Computed values

- SnSe (space group I4/mmm): DFT-PBEsol cell volume per atom 27.8 Å^3/atom; vs measured: SnSe (Fm-3m): volume 27.27 Å³/atom (diffraction)
- gallium(II) sulfide (0001)/LiC(011): r²SCAN+rVV10 W_sep 0.215 J m-2, shortest interatomic distance across the interface 2.84 angstrom, interfacial dipole -0.0609 eV
- half-Heusler LiMgBi: r²SCAN and r²SCAN+rVV10 (remark: signs depend on the cell's orientation) electro-optical coefficient r41 3.90 pm/V
- Cu2GaBSe4 (space group I-4, tetragonal), hole-type charge carriers: HSE06 with spin–orbit coupling peak relaxation-time-normalized power factor at room temperature 9.9 ×10¹⁰ W/(m K² s), peak relaxation-time-normalized power factor at 600 K 35 ×10¹⁰ W/(m K² s), peak relaxation-time-normalized power factor at 900 K 59 ×10¹⁰ W/(m K² s)